Simulation summary

1. epsilon-Bi2O3 (Pccn), under biaxial strain of -3% in the (100) plane: r²SCAN unit cell dimension b 12.31 Å, unit-cell edge length c 5.435 Å, calculated density 8.718 g/cc, average nearest-neighbor distance ⟨dNN⟩ 2.110 Å, shortest bond length from Bi to its first coordination sphere 2.093 Å, distance from bismuth to the furthest atom in its first coordination sphere 2.481 Å [observed: Bi2O3 (Pccn): a = 4.955, b = 12.73, c = 5.585 Å (293 K, diffraction, on the paper's own axes); unstrained Bi2O3 (α (bismite), P21/c): density = 9.371 g/cm³ (298 K, X-ray density)]